Calculated properties

We ran r2SCAN on Ti4MoBi2 (I4/mcm) and found that its EFG V<sub>zz</sub> (Ti) is 2.27 ×10²¹ V/m², its Ti quadrupolar asymmetry parameter η<sub>Q</sub> is 0.20, its Ti NQCC (absolute value) is 13.6 MHz, its highest-frequency Ti NQR line is 2.90 MHz, its EFG V<sub>zz</sub> (Mo) is 7.64 ×10²¹ V/m² and its Mo quadrupolar asymmetry parameter η<sub>Q</sub> is 0.00. We ran r2SCAN on Mo<sub>6</sub>RhPd (#200) and found that its compression modulus is 269 GPa. When Sr<sub>4</sub>GeS<sub>5</sub> (#79) is calculated with r2SCAN+rVV10 shifted to the HSE06 gap, the n(E ⊥ c) at 589 nm is 2.44 and the index of refraction for c-polarized light (589 nm) is 2.37. When CsCl-type LuZn (-2.4% biaxial strain in the (001) plane) is calculated with PBEsol, the mean density of states in a window of roughly ±0.2 eV centred on E<sub>F</sub> is 0.872 states/eV per atom, the Fermi velocity averaged over the Fermi surface is 3.733 10⁵ m/s, the E(ε) − E(0) is 7.276 meV per atom and the mean biaxial stress (tension positive) is -2.476 GPa. When Cs<sub>2</sub>MnPdBr<sub>6</sub> (#225) is calculated with r2SCAN+U+rVV10, the E<sub>hull</sub> is 45 meV per atom and the mass density is 5.01 g/cm3. When Pr<sub>12</sub>Pt<sub>7</sub>In (#140) is calculated with r2SCAN, the NN Pr–Pt separation is 2.85 angstrom and the NN Pr–In separation is 3.41 angstrom. We ran r2SCAN with spin–orbit coupling on CB electrons in Sm<sub>4</sub>O<sub>4</sub>Se<sub>3</sub> (#38) and found that its thermopower at 900 K for a doping level of 1e+18 cm⁻³ is -645 μV K⁻¹, its thermopower at 900 K for a doping level of 1e+19 cm⁻³ is -447 μV K⁻¹, its thermopower at 900 K for a doping level of 1e+20 cm⁻³ is -255 μV K⁻¹ and its thermopower at 900 K for a doping level of 1e+21 cm⁻³ is -88 μV K⁻¹. When indium(III) nitrate (#9) is calculated with r2SCAN (remark: signs depend on the cell's orientation), the electro-optical coefficient r53 is 0.55 pm/V, the electro-optical coefficient r51 is -0.27 pm/V, the electro-optical coefficient r13 is -0.17 pm/V and the electro-optical coefficient r31 is 0.15 pm/V. We ran r2SCAN on VNi<sub>9</sub>Ge<sub>2</sub> (#123) and found that its V 3d electron count per atom (filled states) is 3.9, its vanadium 3d band centre (filled states only, Fermi level at zero) is -3.15 eV, its Ni 3d electron count per atom (filled states) is 8.9, its nickel 3d band centre (filled states only, Fermi level at zero) is -2.37 eV, its Ge 4s electron count per atom (filled states) is 1.5 and its germanium 4s band centre (filled states only, Fermi level at zero) is -10.14 eV. We ran r2SCAN on Sc<sub>2</sub>Pd<sub>2</sub>Al (#15) and found that its unscreened free-electron (Drude) plasma energy is 3.24 eV, its lowest principal unscreened plasma frequency is 2.42 eV, its lowest plasmon energy is 12.15 eV, its plasmonic quality factor −ε<sub>1</sub>/ε<sub>2</sub> at 633 nm is 0.45, its solar absorptance of an opaque sample is 39 % and its visible light transmission (VLT) through a 10 nm film is 36 %. When TaLi6RbO6 (R-3m, rhombohedral) is calculated with HSE06, the calculated lowest direct bandgap is 6.37 eV, the calculated band gap with SOC is 6.05 eV and the calculated direct band gap with SOC is 6.30 eV. Measurements on SiS2 (bulk chain structure of edge-sharing tetrahedra, Ibam) find a highest zone-centre phonon of 630 cm⁻¹ (Raman). When SiS2 (Pna21) is calculated with HISS (remark: without LO-TO splitting), the highest-frequency Γ mode without LO–TO splitting is 601 cm⁻¹.